* AuRhO2 in P63/mmc, temperature: 300: Boltzmann equation in r2SCAN Tr(κ_L)/3 (r2SCAN, T = 300 K) 74.0 W/m·K
* NaNiVO5 in P-1: DFT (r2SCAN) volume per atom 11.2 Å³ per atom
* PbBiVO5 in P-1: DFT (r2SCAN) maximum eigenvalue of the hole effective-mass tensor 3.91 m_e, energy separation between the highest and second-highest valence bands at the VBM k-point 0.26 eV, minimum interband spacing to the next-higher band over near-edge electron states 0.07 eV, closest approach in energy of the top valence band to the next lower band around the VBM 0.18 eV
* HfZr2Se6 in No. 162, ultrathin sheet, 1-layer-thick film: PBE+D3(BJ) cleavage energy E_cl 0.44 J/m²
* Mg2PoI2 in No. 166, temperature: 300, bands: hse06, carriers: holes, doping: 19: strained cells' levels (r2SCAN, without spin-orbit coupling) valence-band deformation potential 3.0 eV
* EuMgF4 in No. 36: a learned potential, on slabs that it relaxed and DFT didn't area-weighted surface energy of the Wulff shape (MLIP-relaxed slabs, no DFT relaxation) 0.70 J/m², area fraction of the dominant facet family in the Wulff shape (MLIP-relaxed slabs, no DFT relaxation) 30 %, Wulff shape flatness (MLIP-relaxed slabs, no DFT relaxation) 1.48, elongation of the equilibrium crystal shape from slabs relaxed with a machine-learned potential rather than DFT 1.11, sphericity Ψ of the Wulff construction from slabs optimized with a machine-learned interatomic potential and not with DFT 0.89
* HoCoSn in Pnma: DFT (r2SCAN) ΔE_f -0.51 eV/atom
* sulvanite Cu3NbS4: DFT (PBEsol) a-axis lattice constant 5.424 angstrom, density 4.284 g/cc, nearest-neighbor distance averaged over all atoms 2.316 angstrom [measured: a = 5.501 Å (powder XRD)]
* HfSnS4 in No. 82: DFT (PBEsol) total (electronic + ionic) dielectric constant 9.4
* CsSnIO6 in No. 74: DFT (r2SCAN) ΔE_f -1.13 eV/atom
* Sr2MnFeO6 in No. 123: r2SCAN+U ΔE_f -2.37 eV/atom
* HfSSe in No. 156, ultrathin sheet, 4 monolayers: PET-MAD-S 1.6+D3(BJ) (machine-learned potential) cleavage energy E_cl 0.36 J/m²
* Sr3Cu4P4F2 in No. 139: DFT (r2SCAN) computed energy band gap 0.00 eV
* Y2Se2S in No. 63: hybrid DFT (HSE06) computed energy band gap 1.27 eV
* ordered W0.4Mo0.6N in No. 187, neutral W_Mo center (site 1 of 2), 40 atoms per supercell, pure elements as reference: DFT (PBEsol) energy of formation 0.39 eV
* YBiCl6 in P-3: DD-r2SCANH with spin-orbit coupling computed energy band gap 4.30 eV
* ScW3N6 in P63/mcm: DFT (r2SCAN) density 9.47 g/cc, cohesive energy of the solid 6.36 eV/atom, total density of states (TDOS) at E_F 0.46 per eV per atom
* cubic Laves phase Be2Cu, Pd_Cu center, dopant: Pd, 25%: DFT (PBE) a-axis lattice constant 6.078 angstrom, ⟨d_NN⟩ (dopant site, 16-fold coordination) 2.556 angstrom, relative change in volume per atom 2.832 %
* beta-Mg2P2O7 in No. 12: DFT (r2SCAN) density 3.15 g/cc, cohesive energy of the solid 5.50 eV/atom [measured: Mg2P2O7 (monoclinic, P21/c): density 3.06 g/cm³]
* ScU2B3N3 in No. 63: DFT (r2SCAN) volume per atom 11.2 Å³ per atom
* LiMnF3 in No. 70: DFT (r2SCAN) magnetic moment per atom 0.00 Bohr magnetons per atom
* Cs2TeO3 in No. 156: r2SCANh magnetic moment per atom 0.00 Bohr magnetons per atom
* SnSiO4 in I-4: DFT-LDA m_e* 0.59 m_e
* KPtAs in P63/m: DFT (r2SCAN) density 6.72 g/cc, energy above the lowest-energy combination of other phases -54 meV/atom, cohesive energy of the solid 3.72 eV/atom, total density of states (TDOS) at E_F 0.56 per eV per atom